Calculated properties

formula  space group  theory  remark  result  observed
Na3PS3  P213  hybrid DFT (HSE06)  -  calculated lowest direct bandgap 3.59 eV; calculated band-gap energy (incl. SOC) 3.43 eV  -
wolframite-type ScNbO4  P2/c  hybrid DFT (HSE06)  -  calculated lowest direct bandgap 5.20 eV  band gap = 4.8 eV (monoclinic wolframite-type, powder, UV-vis diffuse reflectance)
CeAl(BO3)2  R-3  hybrid DFT (HSE06)  -  calculated lowest direct bandgap 4.57 eV  -
EuZnIO6  P312  DFT (r2SCAN)  -  calculated lowest direct bandgap 0.36 eV; calculated band-gap energy (incl. SOC) 0.25 eV  -
BiZrNbO6  P-31c  hybrid DFT (HSE06)  -  calculated lowest direct bandgap 3.50 eV; calculated band-gap energy (incl. SOC) 2.65 eV; calculated SOC-corrected minimum direct gap 2.87 eV  -
Y2Mo4O15  P21/c  PBE0  -  calculated lowest direct bandgap 5.80 eV  -
Rb2AcNpTe4  P2/m  hybrid DFT (HSE06)  -  calculated lowest direct bandgap 2.01 eV  -
CaLaMgNbO6  Cm  hybrid DFT (HSE06)  -  calculated lowest direct bandgap 5.22 eV; calculated band-gap energy (incl. SOC) 5.16 eV  -
Mg6MnN5  P63/mcm  hybrid DFT (HSE06)  -  calculated lowest direct bandgap 2.79 eV  -
GaS2  P-1  r2SCAN+D4  -  calculated lowest direct bandgap 1.44 eV  -
Fr2OsCl6  Fm-3m  hybrid DFT (HSE06)  -  calculated lowest direct bandgap 1.60 eV  -
NaVSi2O6  C2/c  r2SCANh  -  calculated lowest direct bandgap 2.53 eV  -
Na2Ag2NpSe4  C2/m  hybrid DFT (HSE06)  -  calculated lowest direct bandgap 1.55 eV  -
Pb9O4Br10  P4/n  hybrid DFT (HSE06)  -  calculated lowest direct bandgap 3.71 eV; calculated band-gap energy (incl. SOC) 3.05 eV; calculated SOC-corrected minimum direct gap 3.12 eV  -
rhombohedral CsGeBr3  R3m  PBE+D3  -  calculated lowest direct bandgap 0.88 eV  -
Ba2HoPaSb4  P2/m  hybrid DFT (HSE06)  4f levels left out  calculated lowest direct bandgap 0.35 eV  -